rhombohedral Ni3Hf2S2 [No. 166] by DFT-PBEsol (remark: without LO-TO splitting) → top optical phonon 347 cm-1
tetragonal TiCu2Al [No. 99] by EAM (force field) (remark: doubtful: it relaxed to a cell whose proportions differ from the given one's by over 8%; without LO-TO splitting) → top optical phonon 263 cm-1
NiCuSn [P3m1] by PET-OMat-S (machine-learned potential) (remark: without LO-TO splitting) → top optical phonon 215 cm-1
wurtzite boron monoarsenide by DFT-PBEsol (remark: without LO-TO splitting) → top optical phonon 702 cm-1; vs experiment: BAs (zinc blende, F-43m): highest zone-centre phonon 697.7 cm⁻¹ (single crystal, Raman spectroscopy)